r2SCAN+rVV10 gives Bi3NbO5 [Pca21, #29] a volume per atom of 18 Å³ per atom.

r2SCAN meta-GGA gives RhCu11 [C2/m, #12] a volume per atom of 12 Å³ per atom.

r2SCAN meta-GGA predicts that Co3Ga4 [C2/m, #12] has a volume per atom of 13 Å³ per atom.

r2SCAN+U predicts that Cu2P3O9 [C2/m, #12] has a volume per atom of 12 Å³ per atom.

r2SCAN meta-GGA predicts that Ca2Rh3CuAs4 [P-4m2, #115] has a volume per atom of 18 Å³ per atom.

r2SCAN meta-GGA predicts that Fe3RuPt12 [P4/mmm, #123] has a volume per atom of 15 Å³ per atom.

r2SCAN meta-GGA gives Ta3W [Immm, #71] a volume per atom of 17 Å³ per atom.

r2SCAN+U+rVV10 gives C20H28MnNa2O26 [C2/m] a volume per atom of 9 Å³ per atom.

r2SCAN meta-GGA predicts that Sr2PdLiAs2 [P-6m2] (-1% uniaxial strain along [010]) has a volume per atom of 24 Å³ per atom.

r2SCAN meta-GGA gives TiP4O12 [C2/c, #15] a volume per atom of 12 Å³ per atom.

r2SCAN+U gives NaTl2Cr3F12 [C2/m] a volume per atom of 15 Å³ per atom.

DFT-LDA predicts that CaScCu2Ge2 [P-3m1, #164] has a volume per atom of 17 Å³ per atom.

r2SCAN+U predicts that Mn3O2(SO4) [R3, #146] has a volume per atom of 15 Å³ per atom.

HSE06 hybrid DFT predicts that ZrIn2Al [I-4m2, #119] has a volume per atom of 21 Å³ per atom.

r2SCAN+rVV10 gives ErIBr2 [C2/m] a volume per atom of 36 Å³ per atom.

When C8H7FO3 (C2) is measured, the volume is 9.86 Å³/atom (122 K, diffraction). r2SCAN+rVV10 predicts that C8H7FO3 [C2, #5] has a volume per atom of 9 Å³ per atom.